Simulation summary

Ta-V-Sn compound TaVSn2 (I4mm), 2 GPa by HSE06 → near-Fermi-level density of states (DOS, window half-width ≈ 0.2 eV) 0.640 states/eV per atom, mean magnitude of the group velocity on the Fermi surface 3.247 10⁵ m/s
CrB (010) deposited on TiN (100), fit 2 by r²SCAN+rVV10 → ideal work of separation 2.51 J/m², shortest interatomic distance across the interface 2.12 angstrom, contact potential difference 1.21 eV
InTlF6 (P3) by PET-MAD-S 1.6 (machine-learned potential) (remark: doubtful: it relaxed to a cell whose proportions differ from the given one's by over 8%) → bulk modulus B_0 28 GPa
antiperovskite Mn3PdN (Pm-3m) by r²SCAN → Raman efficiency (strongest line) 0 ×10⁻⁹ per cm per sr, differential Raman cross section per unit volume summed over all lines 0 ×10⁻⁹ per cm per sr
Ge4SSeTe2 (R3m), under biaxial strain of -1% in the (0001) plane by rev-vdW-DF2 → average volume per atom 25.3 A^3/atom
LaMnSbO6 (P312) by GW (G0W0 from r²SCAN) → computed min. direct gap 4.43 eV, computed band gap with SOC 4.42 eV, Z factor at the valence band edge 0.72, quasiparticle residue at the bottom of the conduction band 0.72
silica (C2), under uniaxial strain of -0.75% in the [100] direction by r²SCAN (remark: without LO-TO splitting) → ω_max(Γ) 1209 cm^-1 [experimental value: unstrained SiO2 (P42/mnm): highest zone-centre phonon = 966.2 cm⁻¹ (Raman)]
Sr2CoH5 (strontium cobalt hydride) (I4mm) by r²SCAN → electron band mass 1.60 m0
CuGeAs2 (I-42d) by PET-OMAD-S (machine-learned potential) → average volume per atom 21.1 A^3/atom
orthorhombic CuGeO3 (Pmma) by r²SCAN+rVV10 and HSE06 → ε_s 6.8
CsSrScF6 (cesium strontium scandium fluoride) (Imma) by r²SCAN → conduction-band density-of-states effective mass 2.5 m0, conduction band effective density of states N_c at 300 K 1e+20 cm^-3, gap to the next-higher conduction band 0.00 eV, effective mass of a hole (m*_h) 7.5 m0, valence-band density-of-states effective mass 14 m0, effective valence band density of states (300 K) 1.3e+21 cm^-3
tetragonal yttrium oxyfluoride, n-type carriers by r²SCAN+SOC → absolute Seebeck coefficient S(T = 600 K) at doping level N = 1e+18 cm⁻³ -510 uV/K, absolute Seebeck coefficient S(T = 600 K) at doping level N = 1e+19 cm⁻³ -314 uV/K, absolute Seebeck coefficient S(T = 600 K) at doping level N = 1e+20 cm⁻³ -136 uV/K
LiNbO2 (0001) deposited on MgO (100) by r²SCAN+rVV10 → ideal work of separation 0.856 J/m², shortest interatomic distance across the interface 1.83 angstrom, interface dipole (ID) -0.587 eV
Ca-Mg-In compound CaMg2In5 (I4/mmm) by r²SCAN → EFG V_zz (Ca) 0.60 ×10²¹ V/m², calcium electric field gradient (EFG) asymmetry parameter 0.00, magnitude of e²qQ/h at the Ca site 0.594 MHz, highest Ca NQR frequency 0.127 MHz, EFG V_zz (Mg) 0.06 ×10²¹ V/m², magnesium electric field gradient (EFG) asymmetry parameter 0.00
Pt-Au-In compound Pt14AuIn (Amm2) by r²SCAN → In 5p PDOS per atom integrated over occupied states 2.2, centre of gravity of the occupied In 5p states with respect to the Fermi energy -4.94 eV
Ba-Ca-Ir compound BaCa3Ir (Pm-3m) by r²SCAN → net magnetic moment μ 0.00 μ_B/atom